When orthorhombic Y4Pt3Si (space group Pmc21, no. 26) is calculated with r²SCAN, the signed spin polarisation of the current (majority +, minority −) is 0.0 %, the smallest principal plasma frequency is 1.66 eV, the ħω_p (largest principal component) is 2.83 eV, the ρ × λ is 27.3 10⁻¹⁶ Ω m², the (ρλ)_min (best transport axis) is 16.2 10⁻¹⁶ Ω m² and the ρ × λ (worst-case axis) is 42.7 10⁻¹⁶ Ω m².

When cubic CuAu3 (space group Pm-3m, no. 221) is calculated with PET-OMAD-S (machine-learned potential), the atomic volume is 15.6 Å³ per atom. Measurements on it find a volume of 17.07 Å³/atom (diffraction).

When rhombohedral Eu3Cu2P2N (space group R-3m, no. 166) is calculated with r²SCAN, the formation energy from the elements is -1.03 eV atom⁻¹.

When Cs2GeCl6 (space group Fm-3m) is calculated with PBEsol (remark: without LO-TO splitting), the highest Γ-point phonon frequency is 295 1/cm.

We ran r²SCAN on Rb3TaTe4 (space group I-43m) and found that its net spin moment is 0.00 Bohr magnetons per atom.

When tetragonal ordered In0.5Ga0.5N (space group P-4m2, no. 115) is calculated with r²SCAN, the calculated Eg^dir is 0.669 eV. As measured, In0.5Ga0.5N (alloy, wurtzite, P63mc) has a band gap of 1.75 eV (film, 295 K, optical absorption).

When tetragonal NaMgAs (space group P4/nmm, no. 129) is calculated with PET-OMAD-S+D3(BJ) (machine-learned potential), the average lattice thermal conductivity at 300 K is 3.346 W m-1 K-1, the 300 K lattice thermal conductivity (LTC) transverse to the c axis is 3.918 W m-1 K-1, the κph ∥ c at 300 K is 2.202 W m-1 K-1 and the direction-averaged lattice contribution to the thermal conductivity at 300 K with every element isotopically pure is 3.415 W m-1 K-1.

When NbSiC2 (space group P-4m2) is calculated with MACE-MPA-0 (machine-learned potential), the Hill shear modulus is 38.56 GPa, the modulus of elasticity (Hill average) is 106.2 GPa, the elastic modulus C11 is 219.2 GPa, the elastic modulus C12 is 83.30 GPa, the elastic modulus C13 is 118.0 GPa and the elastic modulus C33 is 219.6 GPa.

We ran r²SCAN on O3-NaCoO2 (space group R-3m, no. 166) (biaxial ε∥ = +1%, (0001) plane) and found that its electron effective mass m* is 1.20 mₑ.

When Cd(NH3)2Br2 (space group Cmm2) is calculated with the Bethe-Salpeter equation (on r²SCAN's bands), the Eb^BSE (lowest singlet exciton) is 0.475 eV, the E(first bright exciton) − E(S1) is 107 meV, the energy difference ΔE between the first non-dark singlet state and the lowest singlet state is 107 meV, the total oscillator strength of the lowest bright exciton is 0.73 per nm³, the lowest bright exciton oscillator strength for optimally polarised light is 2.2 per nm³ and the singlet–triplet energy gap ΔEST is 289.6 meV.

We ran r²SCAN on AlB2-type ThNi2 and found that its crystallographic density Dx is 10.68 g/cm3, its energy relative to competing phases is 36 meV atom⁻¹, its crystal binding energy relative to isolated atoms is 5.45 eV atom⁻¹ and its N(EF) is 1.08 per eV per atom.

When trigonal LaGeBr (space group P-3m1, no. 164) is calculated with vdW-DF-cx, the exfoliation energy (E_exf) is 13.3 meV Å⁻², the ionisation energy of a free-standing layer is 4.18 eV, the isolated-layer net areal moment density m/A is 0 μB per nm², the calculated band gap shift of the free-standing single layer relative to the bulk is 0.00 eV and the ΔE_vac across an isolated layer is 0.00 eV.

We ran r²SCAN on zavaritskite (BiOF) and found that its atomic volume is 14.5 Å³ per atom. In experiments on it, the volume is 14.66 Å³/atom (diffraction).

We ran r²SCAN on rhombohedral BiIrTe (space group R3, no. 146) and found that its electron effective mass m* is 0.80 mₑ.

When orthorhombic HgIF (space group Pmmn, no. 59) is calculated with r²SCAN+D4, the crystallographic density Dx is 7.09 g/cm3 and the energy relative to competing phases is 16 meV atom⁻¹.

We ran r²SCAN on cubic Cs2RbTlF6 (space group Fm-3m, no. 225) and found that its crystallographic density Dx is 5.02 g/cm3, its energy relative to competing phases is 7 meV atom⁻¹ and its crystal binding energy relative to isolated atoms is 3.60 eV atom⁻¹.